Computed values

[r2SCAN meta-GGA] rocksalt rubidium chloride (RbCl): average linear thermal expansion coefficient at 300 K = 33.82 ppm/K, average Grüneisen parameter at 300 K = 1.527, C_p(300 K) = 51.22 J/(mol K), standard entropy at 298.15 K = 94.16 J/(mol K); vs observed: linear thermal expansion coefficient = 36 10⁻⁶/K (300 K), Grüneisen parameter = 1.48 (NaCl structure, high-temperature limit), heat capacity = 52.4 J/(mol K) (298.15 K, evaluated compilation), standard entropy = 96 J/(mol K) (cubic, 298 K)
[r²SCAN+rVV10, harmonic, at constant volume] GeSi2C3 (space group Cmc2_1): r²SCAN-calculated harmonic lattice heat capacity C_v at 298 K = 85.2 J/(mol K)
[r2SCAN meta-GGA] VTa3Se6 (space group P6_322): ΔE_hull = 0.0 meV/atom, energy of cohesion = 5.38 eV/atom, D(E_F) = 0.14 per eV per atom, unrenormalised electronic heat capacity coefficient = 3.3 mJ/(mol K²), density = 8.79 g/cm^3, energy of formation including the spin-orbit interaction = -1.001 eV/atom
[r2SCAN meta-GGA] Be2MgN2 (space group P-3m1): vibrational entropy at 50 K = 0.5 J/(mol K), vibrational entropy at 100 K = 3.0 J/(mol K), vibrational entropy at 200 K = 19.5 J/(mol K), vibrational entropy at 298 K = 42.5 J/(mol K), vibrational entropy at 600 K = 106.0 J/(mol K), vibrational entropy at 1000 K = 163.5 J/(mol K)
[r²SCAN+rVV10] InBiBa2Se5 (space group Cmc2_1): heat capacity at constant volume (50 K) = 112.5 J/(mol K), heat capacity at constant volume (100 K) = 180.0 J/(mol K), heat capacity at constant volume (200 K) = 211.5 J/(mol K), heat capacity at constant volume (298 K) = 218.7 J/(mol K), heat capacity at constant volume (600 K) = 223.2 J/(mol K), heat capacity at constant volume (1000 K) = 224.1 J/(mol K)
[r²SCAN+rVV10] amorphous tin zirconium oxide (Sn0.71Zr0.29O2) (remark: a learned potential made the glass): S_vib at T = 300 K = 2.31 k_B per atom, zero-point energy = 68.9 meV/atom
[PBEsol+DMFT] L10 PtV: Sommerfeld constant = 4.506 mJ/(mol K²)
[r²SCAN+rVV10] amorphous Ge32Se43S25 (remark: a learned potential made the glass): S_vib at T = 300 K = 4.34 k_B per atom, zero-point energy = 34.1 meV/atom